First-principles data

crystal & symmetry & system & lab value & functional & volume [Å³ per atom] \\
\hline
SnCSi & Imm2 & - & - & CHGNet 0.3.0 (machine-learned potential) & 17 \\
lead molybdenum oxide (PbMoO4) & I41/a & P = 16 GPa & PbMoO4 (I41/a) at ambient pressure: volume 14.88 Å³/atom (diffraction) & HSE06 & 13 \\
Cd4Ag & I4/m & - & - & PET-MAD-S 1.6 (machine-learned potential) & 20 \\
Au3Pd4Mg & I4/mmm & - & - & r²SCAN & 16 \\
AuCa3N & Pnma & - & AuCa3N (Pm-3m): volume 22.42 Å³/atom (diffraction) & r²SCAN & 22 \\
InMg4Sr & Pmma & - & - & r²SCAN & 27 \\
Mg8La5Ge8 & C2/m & - & - & r²SCAN & 24 \\
MgPbBaTe3 & P21/m & - & - & r2SCAN+rVV10 & 37 \\